cubic LaPb<sub>3</sub>(110)/distorted antiperovskite Ca<sub>3</sub>AsN(100); r2SCAN+rVV10; shortest film–substrate distance 2.35 Å; interface dipole Δ 2.37 eV
a-Nb<sub>0.7</sub>Si<sub>0.3</sub>O<sub>1.71</sub>N<sub>0.43</sub>/GaN gate stack; r2SCAN with hybrid band edges (remark: a learned potential made the glass; this method failed a lab check: barrier for electrons); CBO (Nb<sub>0.7</sub>Si<sub>0.3</sub>O<sub>1.71</sub>N<sub>0.43</sub> relative to GaN) 0.809 eV
C<sub>10</sub>H<sub>10</sub>O<sub>4</sub> in No. 14; r2SCAN+rVV10 shifted to the HSE06 gap; principal refractive index at 589 nm (14° from a) 1.61; n (E ∥ b, λ = 589 nm) 1.68; n(589 nm) at 26° from c 1.77
ordered Zn<sub>2</sub>Ga<sub>0.5</sub>Al<sub>0.5</sub> in No. 216; r2SCAN; average volume of zinc atoms by Bader partitioning 14.8 Å3; average volume of gallium atoms by Bader partitioning 18.4 Å3; average volume of aluminum atoms by Bader partitioning 16.2 Å3
KNO3 in R3m, +0.5% biaxial strain in the (10-10) plane; HSE06@PBE; calculated bandgap 5.16 eV
Co<sub>2</sub>FeMn in No. 25, (111) face; r2SCAN; surface energy σ 2.31 J m-2
TaCu<sub>2</sub>RbTe<sub>4</sub> in No. 40, electron carriers; r2SCAN + spin-orbit coupling (remark: The undoped crystal's own electrons and holes change the coefficient by 10 μV/K or more up to 10¹⁸ per cm³ at 900 K, and the second set's often at heavier doping and lower temperature too. Those values hang on the gap, and on giving electrons and holes the same relaxation time. r2SCAN usually makes a gap too narrow. HSE06 gives these bands a gap of 1.70 eV); thermoelectric power (TEP) at 300 K with doping of 1e+18 per cubic centimetre -664 μV K⁻¹; thermoelectric power (TEP) at 300 K with doping of 1e+19 per cubic centimetre -467 μV K⁻¹; thermoelectric power (TEP) at 300 K with doping of 1e+20 per cubic centimetre -277 μV K⁻¹; thermoelectric power (TEP) at 300 K with doping of 1e+21 per cubic centimetre -107 μV K⁻¹
ZnPbCs<sub>2</sub>O<sub>4</sub> in No. 82; HSE06; calculated direct band gap 2.39 eV; calculated SOC-corrected band gap 2.41 eV; calculated minimum vertical band gap in the presence of SOC 2.41 eV
ZrBa<sub>2</sub>Li<sub>2</sub>S<sub>5</sub> in No. 12; PET-MAD-S 1.6 (machine-learned potential); atomic volume 23.6 Å³ per atom
Gd3AlCrS7 in P1; r2SCAN; S 3p PDOS per atom integrated over occupied states 4.7; centroid of the occupied S 3p PDOS (E<sub>VBM</sub> = 0) -3.91 eV
CaMgPO4F in C2/c, +3.38% shear strain between [100] and [010]; HSE06+BSE; electron–hole binding energy of the lowest direct excitonic state 1.031 eV; refractive index n at 589 nm with electron-hole interaction 1.700 [measured: unstrained CaMgPO4F (isokite, C2/c): refractive index = 1.594 (at 589 nm, monoclinic)]
ordered In<sub>0.5</sub>Ga<sub>0.5</sub>P<sub>0.5</sub>Sb<sub>0.5</sub> in No. 156, biaxially strained by -2% in the (0001) plane; r2SCAN; lowest zone-center optical phonon frequency (negative if imaginary) 33.46 cm⁻¹
Dy<sub>2</sub>O<sub>6</sub>S in No. 15, 300 K; r2SCAN; intragrain lattice thermal conductivity along a for a grain size of 100 nm 2.1 W/m·K; grain-interior phonon thermal conductivity parallel to b at 100 nm grain size 4.2 W/m·K; intragranular κ<sub>lat</sub> along the c axis (grain size 100 nm) 3.9 W/m·K
RhBaTeO<sub>6</sub> in No. 149; r2SCAN; modulus of rigidity 39.1 GPa; Young's modulus 104 GPa; Poisson ratio 0.32; crystal density 5.58 g/cm³; K 91.9 GPa; universal anisotropy factor A<sub>U</sub> 1.1
Pb3SnTe4 in Pm-3m, (110) surface, ending in half a plane of Pb2Te2 over PbSnTe2, from the bulk band edges; HSE06; surface IP 4.03 eV
C<sub>4</sub>F<sub>6</sub> in No. 166, at a pressure of 4.5 GPa; r2SCAN+D3(BJ) (remark: doubtful); hole effective mass (harmonic mean over directions) 5.198 m_e
La4CoAu in C2/c; r2SCAN; density of states at the Fermi level 0.98 per eV per atom
Fr2TlVF6 in R-3m; r2SCAN + spin-orbit coupling; spin magnetization 0.12 T
ReMoTe<sub>4</sub> in No. 11; PET-OMAD-S (machine-learned potential) (remark: doubtful: it includes the strain energy of another functional's geometry); formation energy per atom -0.09 eV/atom
Nb<sub>3</sub>ScS<sub>6</sub> in No. 182; r2SCAN; modulus of the sulfur nuclear quadrupole coupling e²Qq/h 3.46 MHz; highest zero-field quadrupole resonance frequency of the S nuclei 1.87 MHz
Sr2Zn2Sb2O in P63/mmc; r2SCAN; bulk modulus 55 GPa
zinc-blende InP in F-43m, N on P's site next to P on In's site; HSE06; complex binding energy for (N<sub>P</sub>–P<sub>In</sub>)<sup>••</sup> from N<sub>P</sub><sup>×</sup> + P<sub>In</sub><sup>••</sup> (positive = bound) -0.05 eV; complex binding energy for (N<sub>P</sub>–P<sub>In</sub>)<sup>×</sup> from N<sub>P</sub><sup>×</sup> + P<sub>In</sub><sup>×</sup> (positive = bound) 0.76 eV
C<sub>7</sub>H<sub>5</sub>ClN<sub>2</sub>O<sub>3</sub> in No. 14; r2SCAN+rVV10 shifted to the HSE06 gap; lowest photon energy with direct absorption coefficient α<sub>dir</sub> ≥ 1 μm⁻¹ 3.56 eV; calculated absorption onset relative to the band gap 0.01 eV; lowest photon energy with direct absorption coefficient α<sub>dir</sub> ≥ 10 μm⁻¹ 3.58 eV; coefficient of direct absorption for 589 nm light 0.00 per μm; photovoltaic efficiency limit of a 0.5 μm film from direct optical transitions 1.0 %
Ta<sub>2</sub>TiSe<sub>4</sub>S<sub>2</sub> in No. 156; r2SCAN+rVV10; formation energy per atom -1.06 eV/atom
AgSbS<sub>2</sub> in No. 11; r2SCAN+rVV10; principal component of the electric field gradient at the silver site -16.5 ×10²¹ V/m²; (V<sub>xx</sub> − V<sub>yy</sub>)/V<sub>zz</sub> at the Ag site 0.01; principal component of the electric field gradient at the antimony site -21.6 ×10²¹ V/m²; (V<sub>xx</sub> − V<sub>yy</sub>)/V<sub>zz</sub> at the Sb site 0.15; modulus of the antimony nuclear quadrupole coupling e²Qq/h 284 MHz; highest zero-field quadrupole resonance frequency of the Sb nuclei 84.8 MHz
PtRhO4 in P2/m; HSE06; calculated bandgap 0.00 eV
Ca<sub>4</sub>As<sub>2</sub>S in No. 122; r2SCAN; DOS effective mass m<sub>d</sub>* of the conduction band 3.7 m_e; effective conduction band density of states (300 K) 1.8e+20 cm⁻³; splitting between the lowest and second-lowest conduction bands 0.00 eV; hole effective mass m<sub>h</sub>* 0.62 m_e; density-of-states mass m<sub>d</sub>* for holes 1.1 m_e; effective density of states for holes at T = 300 K 2.8e+19 cm⁻³
Ag<sub>5</sub>KS<sub>3</sub> in No. 190; r2SCAN; formation energy per atom -0.41 eV/atom
Cu<sub>9</sub>Mg<sub>2</sub>Ho in No. 194; r2SCAN; reflectivity (450 nm) 60 %; reflectivity (550 nm) 66 %; reflectivity (633 nm) 77 %; reflectivity (650 nm) 79 %
tetragonal CuAlSe<sub>2</sub>(110)/cubic SiGe(110); r2SCAN+rVV10; ideal work of adhesion 1.74 J m-2; shortest cross-interface distance d<sub>min</sub> 2.31 Å
ordered LaGa<sub>0.5</sub>Al<sub>0.5</sub>O<sub>3</sub> in No. 12, 600 K; r2SCAN; lattice thermal conductivity along the a axis 2.7 W/m·K; lattice thermal conductivity along [010] 3.1 W/m·K; κ<sub>L</sub> along c 3.2 W/m·K
ordered Zr<sub>0.5</sub>Ti<sub>0.5</sub>O<sub>2</sub> in No. 14; HSE06; calculated direct band gap 4.32 eV; calculated SOC-corrected band gap 4.32 eV [measured: Zr0.5Ti0.5O2 (alloy, Pbcn): band gap = 3.65 eV (diffuse reflectance at room temperature)]